Computed values

monoclinic SrBiMnSbO$_{6}$ (Pc, No. 7) by HSE → computed band gap 3.71 eV
rhombohedral TlInSe$_{2}$ (R$\bar{3}$m, No. 166) by HSE → computed band gap 0.43 eV; vs experiment: TlInSe2 (I4/mcm): band gap = 1.18 eV (300 K, optical absorption edge)
Li3BaHoO4 (P21/m) by r²SCAN (remark: 4f levels left out) → computed band gap 3.89 eV
orthorhombic Na$_{2}$GeAs$_{2}$ (Ibam, No. 72) by HSE → computed band gap 1.03 eV
monoclinic SrCeBr$_{6}$ (C2/c, No. 15) by HSE → computed band gap 2.57 eV
Ir4Cu5Al3 (P3m1) by r²SCAN+rVV10 → computed band gap 0.00 eV
tetragonal MnRu$_{4}$CuGa$_{2}$ (P4/mmm, No. 123) by LDA → computed band gap 0.00 eV
monoclinic Sc$_{2}$CoSn$_{2}$ (C2/m, No. 12) by r²SCAN → computed band gap 0.00 eV
monoclinic Sn$_{3}$S$_{2}$I$_{2}$ (C2/m, No. 12) by HISS → computed band gap 1.49 eV
monoclinic Cs$_{2}$CaFeI$_{6}$ (C2/m, No. 12) by r²SCAN+U+rVV10 → computed band gap 2.53 eV
tetragonal MoWB (P4/mbm, No. 127) by HSE → computed band gap 0.00 eV
orthorhombic PbClF (Pnma, No. 62) by r²SCAN → computed band gap 4.18 eV; vs experiment: PbClF (P4/nmm): band gap = 5.2 eV (single crystal, reflection spectroscopy)
cinnabar (HgS) (P3121) by HSE → computed band gap 2.21 eV; vs experiment: band gap = 2.1 eV (red form)
hexagonal CaF$_{2}$ (P$\bar{6}$2m, No. 189) by r²SCAN+rVV10 → computed band gap 7.84 eV; vs experiment: CaF2 (Fm-3m): band gap = 12.5 eV
BaNiSn2 (Cmcm) by HISS → computed band gap 0.00 eV
rhombohedral In$_{4}$AlN$_{2}$As$_{3}$ (R3m, No. 160) by HISS → computed band gap 0.00 eV
rhombohedral BiMg$_{2}$GaO$_{6}$ (R3, No. 146) by HSE → computed band gap 3.11 eV
rhombohedral Hf$_{2}$ZnC (R$\bar{3}$m, No. 166), (11$\bar{2}$0) face, film 4.9 angstroms in thickness by r²SCAN+D3(BJ) → computed band gap 0.00 eV
orthorhombic Sc$_{3}$Se (Cmcm, No. 63) by r²SCAN → computed band gap 0.00 eV
SrCa(O2)2 (C2) by HSE → computed band gap 5.10 eV
K3OBr (P4/mbm) by HSE → computed band gap 2.15 eV
orthorhombic HfMoZrCN$_{2}$ (Cmcm, No. 63), pressure: 4 GPa by HSE → computed band gap 0.00 eV
hexagonal Hf$_{6}$VSb$_{2}$ (P$\bar{6}$2m, No. 189), pressure: 6 GPa by LAK → computed band gap 0.00 eV
triclinic LiSrAl$_{3}$N$_{4}$ (P$\bar{1}$, No. 2), at the r²SCAN equilibrium geometry by B3LYP → computed band gap 4.67 eV; vs experiment: optical gap = 4.7 eV